Computed values

Calculations on Ga9Ir3Sm2 [No. 63] with DFT-r2SCAN yield a bulk elastic modulus of 139 GPa.

With DFT-PBEsol, we obtain for GeHfO4 [No. 141] a bulk elastic modulus of 217 GPa. Experimentally, GeHfO4 (I41/a) has a bulk modulus of 242 GPa (high-pressure angle-dispersive powder X-ray diffraction).

Calculations on B2Co2Dy [No. 139] with DFT-r2SCAN yield a bulk elastic modulus of 157 GPa.

Calculations on Sc5Mg2RhPt2 [P4/mbm] with DFT-r2SCAN yield a bulk elastic modulus of 93 GPa.

Calculations on Hf3B2 [P4/mbm] with DFT-r2SCAN yield a bulk elastic modulus of 167 GPa.

Calculations on MnRuO4 [I41md] with r2SCAN+U yield a bulk elastic modulus of 201 GPa.

With DFT-r2SCAN, we obtain for AlCa2Ni6O14 [No. 11] a bulk elastic modulus of 111 GPa.

With DFT-PBEsol, we obtain for F2MgSr [No. 166] a bulk elastic modulus of 45 GPa.